DFT results

rock-salt zirconium nitride ((001) plane strained biaxially by -1.5%) was studied in PBEsol, where its volume per atom equals 11.5 Å³/atom. Experimentally, unstrained ZrN (Fm-3m) has a volume of 11.99 Å³/atom (diffraction).
Within r²SCAN+U, monoclinic LiAgCuMnO$_{4}$ in Pm, No. 6 is found to have a ρ$_{calc}$ of 5.77 g/cm3.
Na3Fe2O5 in P-1 was studied in r²SCAN+U, where its ΔH$_{f}$ equals -1.68 eV atom⁻¹.
Within PBEsol, Mg2NbRhH4 in P4/mmm is found to have a ρ$_{calc}$ of 5.25 g/cm3 and a N(E$_{F}$) of 0.32 per eV per atom.
Within LDA (VWN), tetragonal KMgAs in P4/nmm, No. 129 is found to have an electron effective mass of 0.13 m0.
Within r2SCAN, tetragonal RbRhF$_{4}$ in I4/mcm, No. 140 is found to have a ρ$_{calc}$ of 4.72 g/cm3 and a cohesive energy of 3.87 eV atom⁻¹.
Within PBEsol, orthorhombic PdAuSn$_{8}$ in C222, No. 21 is found to have an incompressibility of 65 GPa.
GaAl3As4 in P-43m was studied in PBEsol, where its lowest optical-branch frequency at the BZ center (negative for an imaginary mode) equals 79.70 cm^-1, its directionally averaged lattice thermal conductivity κ$_{L}$ at 300 K equals 40.80 W/(m·K) and its lattice thermal conductivity (κ$_{xx}$ + κ$_{yy}$ + κ$_{zz}$)/3 at 300 K with one isotope per element equals 41.21 W/(m·K).